Simulation summary

With DFT-HSE06, we obtain for MgSiO$_3$ post-perovskite a calculated band gap of 7.0 eV. Experimentally, MgSiO3 (enstatite, Pbca) has a band gap of 8.8 eV (300 K, normal-incidence specular reflectance).
With DFT-HSE06, we obtain for Mn(SO4)2 in C2/m a largest sphere-integrated Mn moment magnitude of 2.75 μ_B.
Calculations on monoclinic C$_8$H$_{12}$HgN$_2$S$_2$ in #15 with r2SCAN+rVV10 yield a 44 component of the elastic stiffness tensor in Voigt notation of 5.6 GPa, a 55 component of the elastic stiffness tensor in Voigt notation of 11.5 GPa, a 66 component of the elastic stiffness tensor in Voigt notation of 9.6 GPa, a 15 component of the elastic stiffness tensor in Voigt notation of 1.1 GPa, a 25 component of the elastic stiffness tensor in Voigt notation of 0.8 GPa and a 35 component of the elastic stiffness tensor in Voigt notation of -1.5 GPa.
With r2SCAN with HSE06 band edges, we obtain for the point defect Nd$_{Sc}$ in tetragonal Sc$_2$TeO$_6$ in #136 a full width at half maximum of the emission band at room temperature for hole capture at charge -2 of 0.63 eV.
Calculations on monoclinic C$_{16}$H$_6$F$_4$N$_4$ in #14 with r2SCAN+rVV10 yield a hole effective mass along a direction 15° from [101] of 2.5 m0, a b-axis hole mass m$_h$,b of 8.0 m0 and a hole effective mass along a direction 14° from [10$\bar{1}$] of 10 m0.
Calculations on Y$_2$Hf$_2$O$_7$ pyrochlore with DFT-r2SCAN yield an α$_e$ of 2.56, an electron polaron stabilization energy of 177 meV, a polaron mass for electrons of 1.2 m0 and an average longitudinal optical (LO) phonon energy of 67 meV.
With DFT-r2SCAN, we obtain for trigonal CuAg$_8$ in #162 a Drude plasma energy ħΩ_p of 8.60 eV, a root-mean-square Fermi velocity of 13.5 ×10⁵ m/s, a λ × ρ$_0$ of 9.23 ×10⁻¹⁶ Ω m², a min. plasma freq. of 8.20 eV, a maximum Drude plasma frequency of 8.79 eV and a resistivity scaling figure of merit ρλ for the best axis of 8.89 ×10⁻¹⁶ Ω m².
With r2SCAN with hybrid band edges, we obtain for the amorphous Hf$_{0.6}$Ga$_{0.4}$O$_{1.54}$N$_{0.17}$/GaN heterojunction (remark: a learned potential made the glass) a VBO (barrier for holes) of 0.491 eV.
Calculations on AgSb3Te4 in I4/mmm with r2SCAN+rVV10 yield a bulk modulus K of 57 GPa.
Calculations on monoclinic Al$_2$Mo$_3$O$_{12}$ in #14 with PBE+U yield a static dielectric constant ε$_0$ of 7.
Calculations on FeAl$_3$Si$_2$(001) [Pbcn]/CuI(100) [F$\bar{4}$3m] with r2SCAN+rVV10 yield a shortest nearest-neighbor distance across the interface of 2.39 Å and an interfacial dipole shift of -0.666 eV.
Calculations on orthorhombic CaTi$_3$O$_7$ in #62 with DFT-r2SCAN yield an average volume per atom of 13 Å^3/atom.
With DFT-HSE06, we obtain for a (110) slab of orthorhombic VO$_2$ in #29 (outermost layer O, subsurface V, from the bulk band edges) a surface electron affinity (EA) of 4.6 eV.
With DFT-r2SCAN, we obtain for Pd4Pt4Au in I4/mmm a ⟨μ$_{spin}$(Pd)⟩ including induced moments of 0.31 μ_B and a ⟨μ$_{spin}$(Pt)⟩ including induced moments of 0.40 μ_B.
Calculations on the AlInAs$_2$(100) [P$\bar{4}$m2] [zincblende (110)]/ZnSnAs$_2$(110) [I$\bar{4}$2d] heterojunction with DFT-HSE06 (remark: not checked against measurements) yield a valence band discontinuity ΔE$_v$ (positive if higher in AlInAs$_2$) of -0.28 eV and a conduction band discontinuity ΔE$_c$ (positive if higher in AlInAs$_2$) of 0.47 eV.
Calculations on monoclinic Na4FeU3N8 in C2/m, #12 with DFT-r2SCAN yield a b-axis hole mass m$_h$,b of 3.1 m0 and a hole effective mass m$_h$* at 3° from [001] of 11 m0.
Calculations on orthorhombic BiScO$_4$ in #65 with DFT-r2SCAN yield a Bi 6s orbital occupancy per atom of 1.0, a centre of gravity of the occupied Bi 6s states with respect to the top of the valence band of -8.91 eV, a Bi 6p orbital occupancy per atom of 1.1, a centre of gravity of the occupied Bi 6p states with respect to the top of the valence band of -4.18 eV, a Sc 3d orbital occupancy per atom of 1.1 and a centre of gravity of the occupied Sc 3d states with respect to the top of the valence band of -2.55 eV.
Calculations on CrVO4-type InPO4 in Cmcm with DFT-r2SCAN yield an energy above hull (E$_{hull}$) of 53 meV/atom, a cohesive energy E$_c$ of 5.06 eV per atom and a calculated density of 4.75 g/cm^3. Experiment gives it a density of 4.9 g/cm³.
Calculations on the point defect Va$_{Ge}$ in α-GaGeTe with DFT-HSE06 yield a charge-state transition level (0/1-) referenced to the VBM of 0.03 eV, a charge-state transition level (0/1-) under the CBM of 0.87 eV, a charge-state transition level (1-/2-) referenced to the VBM of 0.10 eV and a charge-state transition level (1-/2-) under the CBM of 0.80 eV.
With DFT-HSE06, we obtain for orthorhombic NH$_4$(HBr)Br in #44 a calculated smallest direct gap of 5.74 eV and a calculated E$_{gap}$ with SO coupling of 5.64 eV.
With PBEsol+DMFT at 300 K with a fixed double counting, paramagnetic, we obtain for ZrMnB4 in Pbam (double counting: fixed, bands: pbesol, kelvin: 300) an E$_g$ (DMFT, paramagnetic) of 0.0 eV, a DMFT mass enhancement 1/Z of 1.50, a DMFT Sommerfeld coefficient per mole of formula units of 7.4 mJ/(mol K²), a largest long-lived local moment along one axis in paramagnetic DMFT of 0.30 μ_B and a largest instantaneous local magnetic moment along one axis from DMFT of 1.93 μ_B.
Calculations on YAB (YAl3(BO3)4) in R32 with vdW-DF-cx yield an isotropic Poisson's ratio of 0.291, an elastic stiffness coefficient c$_{11}$ of 414 GPa and an elastic stiffness coefficient c$_{13}$ of 96.0 GPa. As measured, it has a C11 of 404.7 GPa (295 K, ultrasonic pulse-echo) and a C13 of 97.5 GPa (295 K, ultrasonic pulse-echo).
Calculations on the CuI(100) [F$\bar{4}$3m]/GaSb(100) [F$\bar{4}$3m] heterojunction, coincidence cell 2 with DFT-HSE06 (remark: not checked against measurements) yield a valence band discontinuity ΔE$_v$ (positive if higher in CuI) of -0.16 eV and a conduction band discontinuity ΔE$_c$ (positive if higher in CuI) of 1.74 eV.
Calculations on Fm-3m LaSe(100) on R-3m Sb2Te3(0001) with r2SCAN+rVV10 (remark: this method failed a lab check: work of separation) yield a work per unit area to separate the interface into two free surfaces of 0.78 J/m².